First-principles data

W3TiC2Si2 (#156) was studied in DFT (PBEsol), where its softest optical mode frequency at q = 0 (negative if unstable) equals 77.45 cm⁻¹, its phonon-limited basal-plane resistivity at room temperature equals 50.17 uOhm cm, its phonon-limited resistivity along the c axis at room temperature equals 81.35 uOhm cm, its e-ph coupling constant equals 1.162 and its 300 K electron mean free path equals 2.423 nm. NbW2C2N (Amm2) was studied in DFT (PBEsol), where its softest optical mode frequency at q = 0 (negative if unstable) equals 195.7 cm⁻¹, its e-ph coupling constant equals 0.114 and its 300 K electron mean free path equals 23.88 nm. Within DFT (PBEsol), Ca2MnO4 (dicalcium manganate) (#55) is found to have a softest optical mode frequency at q = 0 (negative if unstable) of 124.7 cm⁻¹. Nb6C2ON3 (Cm) (+2.4% biaxial strain in the (001) plane) was studied in SevenNet-l3i5 (machine-learned potential), where its softest optical mode frequency at q = 0 (negative if unstable) equals 124.0 cm⁻¹. Zr4O (Pm-3m) was studied in DFT (PBEsol), where its softest optical mode frequency at q = 0 (negative if unstable) equals 156.5 cm⁻¹. Within DFT (PBEsol), NaBTiO4 (#82) is found to have a softest optical mode frequency at q = 0 (negative if unstable) of 122.3 cm⁻¹. Within PET-MAD-S 1.6 (machine-learned potential), CdZn3Se2Te2 (#6) is found to have a softest optical mode frequency at q = 0 (negative if unstable) of 43.27 cm⁻¹. ScLaNi4 (#216) was studied in DFT (PBEsol), where its softest optical mode frequency at q = 0 (negative if unstable) equals 116.5 cm⁻¹, its e-ph coupling constant equals 0.209 and its 300 K electron mean free path equals 6.627 nm. Mo6RuAlC4 (#187) was studied in DFT (PBEsol), where its softest optical mode frequency at q = 0 (negative if unstable) equals 51.25 cm⁻¹. Within hybrid DFT (HSE06), Mn2CrSn (#216) is found to have a softest optical mode frequency at q = 0 (negative if unstable) of 134.6 cm⁻¹. L12 MnNi3 (#221) (+2% axial strain along [001] at fixed cross-section) was studied in DFT (r2SCAN), where its softest optical mode frequency at q = 0 (negative if unstable) equals 204.1 cm⁻¹. BaSrPtSi (#160) was studied in DFT (PBEsol), where its softest optical mode frequency at q = 0 (negative if unstable) equals 65.50 cm⁻¹, its phonon-limited basal-plane resistivity at room temperature equals 60.79 uOhm cm, its phonon-limited resistivity along the c axis at room temperature equals 604.7 uOhm cm, its e-ph coupling constant equals 0.311 and its 300 K electron mean free path equals 4.570 nm. Within DFT (PBEsol), Cu2CdSiSSe3 (#8) is found to have a softest optical mode frequency at q = 0 (negative if unstable) of 46.70 cm⁻¹. Ge3N4 (P31c) (+2.4% biaxial strain in the (11-20) plane) was studied in DFT (PBEsol), where its softest optical mode frequency at q = 0 (negative if unstable) equals 114.5 cm⁻¹, its mean clamped-ion dielectric constant equals 5.375 and its long-wavelength refractive index n_∞ averaged over polarisation directions equals 2.318. In the lab, unstrained Ge3N4 (Fd-3m) shows a refractive index of 2.4 (Brillouin scattering combined with laser ultrasonics). Ge5Se4Te (#71) was studied in DFT (PBEsol), where its softest optical mode frequency at q = 0 (negative if unstable) equals -85.61 cm⁻¹. Within hybrid DFT (HSE06), ZrNiCuAl (F-43m) (+0.75% biaxial strain in the (001) plane) is found to have a softest optical mode frequency at q = 0 (negative if unstable) of 116.9 cm⁻¹.